- KTh2P3O12 (C2/c, 72 atoms per cell, diffraction): volume of the conventional unit cell (experimental) 960.7 Å³
- Rb2CsSiF7 (K3SiF7 type, P4/mbm, Z = 2): volume of the conventional unit cell (experimental) 386.9 Å³
- Ho2O2S (La2O3 type, P-3m1, 5 atoms per cell): volume of the conventional unit cell (experimental) 81.51 Å³
- Au2S (Pn-3m, Z = 2, diffraction): volume of the conventional unit cell (experimental) 126.6 Å³
- NaSiAu3 (Pa-3, Z = 8, diffraction): volume of the conventional unit cell (experimental) 708.8 Å³
- VH6C2NO3 (P21/c, Z = 4, 293 K, diffraction): volume of the conventional unit cell (experimental) 458.8 Å³
- Po (simple cubic, Pm-3m, 1 atom): volume of the conventional unit cell (experimental) 37.26 Å³
- CaV3O7 (Pnma, Z = 4, 200 K, diffraction): volume of the conventional unit cell (experimental) 571.9 Å³
- K4Ge23 (Pm-3n, 54 atoms per cell, diffraction): volume of the conventional unit cell (experimental) 1228 Å³
- C6H6NTe (P-1, 28 atoms per cell, 93 K, diffraction): volume of the conventional unit cell (experimental) 325.6 Å³
- V4Zn5 (I4/mmm, Z = 2): volume of the conventional unit cell (experimental) 255.6 Å³
- Sc6IrTe2 (P-62m, Z = 1, polycrystal, 1.5 K, neutron diffraction): volume of the conventional unit cell (experimental) 195.8 Å³